Calculated properties

When orthorhombic BaN6Ti4 in #63 is calculated with r2SCAN, the cell volume per atom is 11.5 Å3/atom. We ran HSE06 on YIrAgAl5 in C2/m (+2% uniaxial strain along [010]) and found that its cell volume per atom is 18.4 Å3/atom. When orthorhombic Fe2ScSi2 in #57 is calculated with r2SCAN, the cell volume per atom is 13.2 Å3/atom. As measured, it has a volume of 13.44 Å³/atom (diffraction). We ran r²SCAN+rVV10 on triclinic Br3MoN in #2 and found that its cell volume per atom is 27.2 Å3/atom.